DFT results

Ti2Cd (I4/mmm), +1.6% biaxial strain in the (001) plane, other dimensions held by GGA-PBEsol (remark: without LO-TO splitting) => highest-frequency Γ mode without LO–TO splitting 265 cm⁻¹
Rb2HgSe2 (Pbam) by r2SCAN+rVV10 (remark: without LO-TO splitting) => highest-frequency Γ mode without LO–TO splitting 256 cm⁻¹
HfSiC2 (R3m) by GGA-PBEsol (remark: without LO-TO splitting) => highest-frequency Γ mode without LO–TO splitting 782 cm⁻¹
gamma-titanium monoaluminide (P4/mmm), +3% biaxial strain in the (001) plane, other dimensions held by MEAM (force field) (remark: without LO-TO splitting) => highest-frequency Γ mode without LO–TO splitting 339 cm⁻¹
CdCS3 (R-3c) by GGA-PBEsol (remark: without LO-TO splitting) => highest-frequency Γ mode without LO–TO splitting 907 cm⁻¹
CaF2-type cobalt disilicide, at 15 GPa by MACE-MPA-0 (machine-learned potential) (remark: without LO-TO splitting) => highest-frequency Γ mode without LO–TO splitting 356 cm⁻¹
wurtzite indium(III) nitride, at 3 GPa by PET-OMAD-S (machine-learned potential) (remark: without LO-TO splitting) => highest-frequency Γ mode without LO–TO splitting 573 cm⁻¹ [measured: InN (F-43m): highest zone-centre phonon = 457 cm⁻¹ (film, Raman scattering)]
sphalerite zinc(II) selenide, -1% biaxial strain in the (111) plane by Stillinger-Weber (force field) (remark: without LO-TO splitting) => highest-frequency Γ mode without LO–TO splitting 342 cm⁻¹ [measured: unstrained ZnSe (zincblende, F-43m): highest zone-centre phonon = 207 cm⁻¹ (Raman scattering)]
LiAlSi (F-43m) by GGA-PBEsol (remark: without LO-TO splitting) => highest-frequency Γ mode without LO–TO splitting 372 cm⁻¹
diamond cubic elemental silicon, at 3 GPa by GGA-PBEsol (remark: without LO-TO splitting) => highest-frequency Γ mode without LO–TO splitting 524 cm⁻¹ [measured: Si (diamond, Fd-3m) at ambient pressure: highest zone-centre phonon = 15.56 THz (Raman spectroscopy)]
Ti2NbCN2 (I4mm) by PET-OMAD-S (machine-learned potential) (remark: without LO-TO splitting) => highest-frequency Γ mode without LO–TO splitting 692 cm⁻¹
LiBi (P4/mmm), at 4 GPa by CHGNet 0.3.0 (machine-learned potential) (remark: doubtful: it relaxed to a cell whose proportions differ from the given one's by over 8%; without LO-TO splitting) => highest-frequency Γ mode without LO–TO splitting 253 cm⁻¹
SrSnGe (P-6m2) by GGA-PBEsol (remark: without LO-TO splitting) => highest-frequency Γ mode without LO–TO splitting 181 cm⁻¹
cubic cadmium(II) telluride, +3% biaxial strain in the (001) plane, other dimensions held by DFT-LDA (remark: without LO-TO splitting) => highest-frequency Γ mode without LO–TO splitting 134 cm⁻¹ [measured: unstrained CdTe (F-43m): highest zone-centre phonon = 141 cm⁻¹ (Raman scattering)]
ordered Cd0.5Zn0.5Te (P3m1), +1% biaxial strain in the (0001) plane, other dimensions held by PET-MAD-S 1.6 (machine-learned potential) (remark: without LO-TO splitting) => highest-frequency Γ mode without LO–TO splitting 171 cm⁻¹
Al2NP (R-3m) by GGA-PBE (remark: without LO-TO splitting) => highest-frequency Γ mode without LO–TO splitting 484 cm⁻¹